We ran DFT (r2SCAN) on Y3Mn2C6 (yttrium manganese carbide) (P63/m) and found that its B_0 is 140 GPa.

When Ba4Al (I4/m) is calculated with DFT-PBEsol, the B_0 is 12 GPa.

When intermetallic Nb5VRu6 (Immm) is calculated with DFT (r2SCAN), the B_0 is 250 GPa.

When Nd2AlGe6 (neodymium aluminum germanide) (C2/m) is calculated with DFT (r2SCAN), the B_0 is 79 GPa.

We ran DFT (r2SCAN) on Ni12 Sb3 Si1 (P4/mmm) and found that its B_0 is 197 GPa.

When Cd1 O3 Po1 (R-3) is calculated with DFT (r2SCAN), the B_0 is 81 GPa.

We ran DFT (r2SCAN) on LiMg2GaTe4 (I-42m) and found that its B_0 is 33 GPa.

We ran hybrid DFT (HSE06) on intermetallic LaPt4Al3 (R-3m) and found that its B_0 is 140 GPa.

When intermetallic Hf2Zr6Co3Au (C222) is calculated with DFT (r2SCAN), the B_0 is 110 GPa.

We ran r2SCAN+rVV10 on intermetallic Lu3HgSn6 (Cmmm) and found that its B_0 is 71 GPa.

We ran r2SCAN+rVV10 on NaCl-type AmSb and found that its B_0 is 50 GPa.

When C8H8O14P2Sn4 (P21/c) is calculated with r2SCAN+rVV10, the B_0 is 21 GPa.

When La2 O6 S1 (C2/c) is calculated with DFT (r2SCAN), the B_0 is 111 GPa.

We ran DFT (r2SCAN) on CsSi25As3 (P3m1) and found that its B_0 is 79 GPa.

When VMo2S4 (vanadium molybdenum sulfide) (C2/m) is calculated with DFT (r2SCAN), the B_0 is 98 GPa.

When diaspore (AlO(OH)) (Pnma) is calculated with PBEsol, Reuss's bound at 300 K, on the crystal relaxed again in that, the B_0 is 154 GPa. In experiments on it, the bulk modulus is 145.3 GPa (ultrasonics by Haussühl).